Crystal & Symmetry & System & experiment & Method & Result \\
\hline
tetragonal BaCaZn & I4mm, tetragonal & - & - & r2SCAN & μ_Zn 0.05 Bohr magnetons \\
monoclinic barium thiocyanate(100) surface & C2/c, monoclinic & terminated by S over C & - & r2SCAN & surface formation energy 0.18 J/m^2 \\
orthorhombic Cs3F5 & Fdd2, orthorhombic & - & - & r2SCAN & valence-band separation Ev1 − Ev2 within the VBM spin channel 0.00 eV \\
RbK3Na2Cl6 & C2/m & - & - & r2SCAN+rVV10 & magnitude of e²qQ/h at the Na site 0.487 MHz; highest pure quadrupole resonance frequency of sodium 0.252 MHz \\
tetragonal Pd2CuAu & P4/mmm, tetragonal & - & - & PBEsol & minimum optical phonon frequency ω_min at the Γ point (imaginary modes negative) 92.36 cm⁻¹ \\
cubic Yb2ZnSe4 & Fd-3m, cubic & - & - & r2SCAN+rVV10 & electronic density of states at the Fermi level N(EF) 0.38 per eV per atom \\
monoclinic magnesium dititanate & P21, monoclinic & - & - & r2SCAN shifted to the HSE06 gap & energy at which direct absorption first reaches 1 per micrometre 4.71 eV; calculated blueshift of the absorption onset from the bandgap 0.09 eV; energy at which direct absorption first reaches 10 per micrometre 4.98 eV; optical absorption coefficient for vertical transitions at a wavelength of 589 nm 0.00 per μm; ideal solar cell efficiency for a 0.5 μm thick absorber with direct absorption only 0.0 % \\
orthorhombic CH2ClI & Pna21, orthorhombic & +1% biaxial strain in the (001) plane & CH2ClI (Pna21): a = 7.967, b = 4.87, c = 21.351 Å (180 K, diffraction, on the paper's own axes) & r2SCAN+D3(BJ) & unit cell dimension a 8.086 angstrom; length of lattice vector b 4.694 angstrom; lattice parameter c 21.03 angstrom; ρ_calc 2.936 g cm⁻³; average nearest-neighbour interatomic distance 1.435 angstrom; distance from chlorine to the closest atom in its first coordination shell 1.767 angstrom \\
SrMgIn2Al & I-4m2 & - & - & r2SCAN & CIE 1976 lightness 81; a* 2; CIELAB yellow-blue coordinate b* 1; CIELAB chroma C* 2 \\
rhombohedral Li7TaO6 & R3, rhombohedral & - & - & r2SCAN+D3(BJ) & calculated band gap 5.01 eV \\
monoclinic Ge5Si7 & Pm, monoclinic & neutral silicon vacancy (site 6 of 7), 24-atom cell, Si-rich & - & PBEsol & ΔEf 2.51 eV \\
cubic Fr2AgAsCl6 & Fm-3m, cubic & - & - & r2SCAN+rVV10 & CBM effective mass 0.35 m_0 \\